Calculated properties

a hybrid's calculation of manganese's light (HSE06 ΔSCF on r2SCAN+U's structure, scaled to measurement) predicts that triclinic MgBH2F2(BF4) in P1 has an energy of Mn²⁺'s emission of 2.20 eV. a hybrid's calculation of manganese's light (HSE06 ΔSCF on r2SCAN+U's structure, scaled to measurement) predicts that phenacite-type LiZnAsO4 has an energy of Mn²⁺'s emission of 2.34 eV. a hybrid's calculation of manganese's light (HSE06 ΔSCF on r2SCAN+U's structure, scaled to measurement) predicts that scheelite-type calcium selenate has an energy of Mn²⁺'s emission of 2.56 eV.